crystal & space group & system & theory & average volume per atom [Å³/atom] & observed \\
\hline
Fe3Br8 & C2/m, No. 12 & - & r2SCAN+U+rVV10 & 29.7 & - \\
Zn2ScSn & P4/mmm & - & rSCAN & 18.3 & - \\
AlNi6Mg5 & Immm, No. 71 & - & r2SCAN & 13.4 & - \\
CdNd6Si2S14 & P3, No. 143 & - & r2SCAN & 22.7 & - \\
SnMgAsP & Cc, No. 9 & - & r2SCANh & 26.1 & - \\
Al2GaPAs2 & Immm, No. 71 & - & PBEsol & 17.6 & - \\
diyttrium trisulfide & Fddd, No. 70 & biaxially strained by -2% in the (001) plane & CHGNet 0.3.0 (machine-learned potential) & 25.9 & unstrained Y2S3 (P21/m): volume = 23.57 Å³/atom (293 K, diffraction) \\
Au4MgBa3 & Cmcm, No. 63 & - & r2SCAN & 30.2 & - \\
ZnAgCuSiSe4 & I-4, No. 82 & - & HSE06 & 22.9 & - \\
NpMnF6 & Fm-3m, No. 225 & - & r2SCAN+U & 19.5 & - \\
AlCu4Mg3 & I4/mmm, No. 139 & - & SG4 & 14.5 & - \\
NaLiMgTe2 & I-4m2 & - & SCAN+rVV10 & 28.6 & - \\